Simulation summary

In experiments on CuIn5Se8 (P-42m), the band gap is 1.32 eV (film). At the hybrid DFT (HSE06) level, CuIn5Se8 [F-43m] shows a calculated minimum direct band gap of 0.40 eV.

At the DFT-PBEsol level, CsCl-type CaPd [Pm-3m] shows an electrical resistivity due to phonon scattering at room temperature along the least resistive direction of 7.67 μΩ·cm, a ratio of the resistivity along the least conductive direction to that along the most conductive of 1.00, a phonon-limited electrical resistivity at 77 K from the Ziman formula of 1.63 μΩ·cm, a temperature coefficient of the phonon-limited resistivity at room temperature of 0.34 % per K, an electron mean free time in the Drude model at room temperature of 28.2 fs and an unscreened plasma energy ħω_p calculated with the PBEsol functional of 4.75 eV.

At the PW91 level, LaRhAs [I41md] shows an electronic density of states near the Fermi level (within about 0.2 eV) of 0.550 states/eV per atom.

At the r2SCAN+rVV10 level, Ti2Nb4C [C2/m] shows an E_f of -0.27 eV/atom.